Simulation summary

HoMnCu4P3 (Pnma) was studied in r²SCAN, where its partial DOS of Ho 5d states at E_F per eV and Ho atom equals 0.087, its partial DOS of Mn 3d states at E_F per eV and Mn atom equals 0.062, its partial DOS of Cu 3d states at E_F per eV and Cu atom equals 0.018 and its partial DOS of P 3p states at E_F per eV and P atom equals 0.049.
Within r2SCAN+rVV10 shifted to the HSE06 gap, Ba2YNpS6 (P21/c) is found to have a refractive index for 589 nm light polarised parallel to the b-axis of 2.95, a refractive index at 589 nm for light polarized along c of 2.96 and a refractive index n at 589 nm for polarisation normal to (100) of 3.11.
cubic BP(100) surface (outermost layer a half layer of P, subsurface B, from the bulk band edges) was studied in r²SCAN, where its conduction band minimum below the vacuum level equals 4.54 eV.
Within r2SCAN+rVV10, the (100) surface of NaGaBr4 (Pnma) (ending in 2 Br over Na, from the bulk band edges) is found to have a surface ionization energy of 7.20 eV.
A substitutional vanadium impurity at the Ni site in L12 Ni₃Fe (substituted fraction x = 1/24) was studied in r²SCAN (remark: doubtful), where its density of electronic states g(E) within roughly 0.4 eV on either side of the Fermi level equals 0.621 states/eV per atom, its DOS spin polarization near E_F equals -56.05 %, its net μ_spin per cell equals 38.52 μB and its highest spin moment of any atom equals 3.191 μB.
Within r²SCAN, KH2PO4 (P-1) is found to have a 11 component of the elastic stiffness tensor in Voigt notation of 43.5 GPa, a 12 component of the elastic stiffness tensor in Voigt notation of 14.9 GPa, a 13 component of the elastic stiffness tensor in Voigt notation of 17.3 GPa, a 22 component of the elastic stiffness tensor in Voigt notation of 52.8 GPa, a 23 component of the elastic stiffness tensor in Voigt notation of 19.5 GPa and a 33 component of the elastic stiffness tensor in Voigt notation of 71.3 GPa.
Within strained cells' levels (r2SCAN, without spin-orbit coupling), kesterite Ag₂ZnGeS₄ is found to have a deformation potential Ξ of the conduction band of 5.5 eV.
Within PBEsol, Al5 As2 Sb3 (Imm2) is found to have a bulk modulus B_0 of 60 GPa.
Within r2SCAN+U+rVV10 shifted to the HSE06 gap, Ag1 Cl4 Mo1 (C2/c) is found to have a n_∞ of 2.00, an optical permittivity ε_opt of 4.02, an index of refraction n for 589 nm light of 2.07, a zero-frequency electronic birefringence Δn(0) of 0.089, a refractive-index anisotropy at 589 nm of 0.112 and a V_d of 19.
Within r²SCAN, C2 Ho1 Ni1 (Amm2) is found to have a V/N of 11.9 A^3/atom. In the lab, it shows a volume of 11.90 Å³/atom (diffraction).
Within r²SCAN, Cs1 F6 K2 Pd1 (P2₁/c) is found to have an enthalpy of formation of -2.44 eV atom⁻¹.
The Luᵢ defect in Lu1 Nb1 O4 (P2/c) was studied in HSE06 (remark: further charges may be stable), where its (3+/2+) triple donor level above the valence band equals 3.60 eV and its (3+/2+) triple donor level below the conduction band equals 1.37 eV.
Al1 Ni3 Y2 (P6₃/mmc) was studied in r²SCAN, where its Ni–Al nearest-neighbor distance equals 2.53 Å and its Y–Ni nearest-neighbor distance equals 2.92 Å.
Within r²SCAN, Al5 Au1 Sc6 (Cmmm) is found to have an imaginary part of the interband dielectric function at 3 eV of 13 and an imaginary part of the interband dielectric function at 5 eV of 6.6.
amorphous Ta56Nb30Ge14 oxide was studied in r2SCAN+rVV10 (remark: a learned potential made the glass), where its mass per unit volume equals 6.06 g cm⁻³.
Co2 Ni5 Pd1 Pt1 (P1̄) (P1̄ ordered phase, 100% dissimilar pairs) was studied in r²SCAN, where its density of electronic states g(E) within roughly 0.4 eV on either side of the Fermi level equals 0.974 states/eV per atom, its DOS spin polarization near E_F equals -72.69 %, its highest spin moment of any atom equals 2.111 μB and its energy per atom referenced to the Cm atomic arrangement equals 0.085 meV/atom.